Simulation summary

| Crystal | Symmetry | Case | Functional | Remark | Result | experimental value |
|---|---|---|---|---|---|---|
| intermetallic LaCoZn2Ga | P4/mmm, No. 123 | - | r2SCAN | - | d_NN(Co–Ga) 2.26 Å; d_NN(Co–Zn) 2.30 Å; d_NN(La–Zn) 3.23 Å | - |
| intermetallic Mn3Sn | P6_3/mmc, No. 194 | - | vdW-DF2 | - | single-crystal elastic constant C33 162 GPa; single-crystal elastic constant C44 25.0 GPa; single-crystal elastic constant C66 46.4 GPa | C33 = 165.3 GPa (hexagonal kagome, antiferromagnetic, single crystal, 300 K, resonant ultrasound spectroscopy), C44 = 52 GPa (hexagonal kagome, antiferromagnetic, single crystal, 300 K, resonant ultrasound spectroscopy), C66 = 50.8 GPa (hexagonal kagome, antiferromagnetic, single crystal, 300 K, resonant ultrasound spectroscopy) |
| BaMgTl3 | I-4m2 | - | PBEsol | - | lowest zone-center optical phonon frequency (negative if imaginary) 14.49 cm⁻¹ | - |
| intermetallic Sc2Ni9Ga | P4/mmm, No. 123 | - | PBEsol | - | single-crystal elastic constant C12 135.3 GPa; single-crystal elastic constant C13 152.5 GPa; single-crystal elastic constant C33 232.4 GPa; single-crystal elastic constant C44 111.6 GPa; polycrystalline Poisson's ratio ν (Hill average) 0.312; longitudinal sound velocity v_l (polycrystalline) 5.892 km s⁻¹ | - |
| diamond cubic Si | - | Mg_i, in the growth that favours it most | r²SCAN with HSE06 band edges | further charges may be stable | formation energy (E_F = E_g/2) 2.16 eV | - |
| YZn3Ga2 | C2/m | - | r2SCAN | - | intraband plasma frequency 4.11 eV; r.m.s. Fermi speed 7.55 ×10⁵ m/s; ρ·λ 23.1 ×10⁻¹⁶ Ω m²; smallest principal plasma frequency 3.68 eV; maximum Drude plasma frequency 4.44 eV; ρλ product along the best axis 19.8 ×10⁻¹⁶ Ω m² | - |
| ordered Ba0.5Ca0.5Se | P6_3/mmc, No. 194 | - | HSE06 | - | calculated E_g^dir 3.36 eV; calculated E_g (with SOC) 2.56 eV | - |
| LiMgCu12Al2 | Imm2 | -1.6% biaxial strain in the (010) plane | r2SCAN | - | mean atomic volume 11.9 A^3/atom | - |
| YBi15O24 (yttrium bismuth oxide) | Pm, No. 6 | - | r2SCAN | - | r2SCAN electronic dielectric constant 5.66 | - |
| Ca2RhTaO6 | P21/c | - | r2SCAN | - | K/G 2.07; longitudinal elastic wave velocity (v_l) 6.88 km s⁻¹; transverse elastic wave velocity v_t 3.73 km s⁻¹; mean sound velocity v_m 4.16 km s⁻¹; Debye temperature 545 K; minimum lattice thermal conductivity κ_min 1.5 W m-1 K-1 | - |
| intermetallic Co3Pt6Cu2Ni | C2/m, No. 12 | - | EAM (force field) | - | mean atomic volume 12.8 A^3/atom | - |
| MAB phase Mn2AlB2 | - | at 300 K | r2SCAN | metallic, and in good metals electrons carry most of the heat; the lattice part leaves out scattering by electrons, so may be too high | phononic part of the thermal conductivity 35 W m-1 K-1; isotope-pure lattice thermal conductivity (LTC) 35 W m-1 K-1; lattice thermal conductivity including grain-boundary scattering (100 nm grains) 21 W m-1 K-1; lattice thermal diffusivity 11 mm²/s; C_V 3.19 MJ/(m³ K); C_v-weighted anharmonic phonon linewidth as % of frequency 0.56 | - |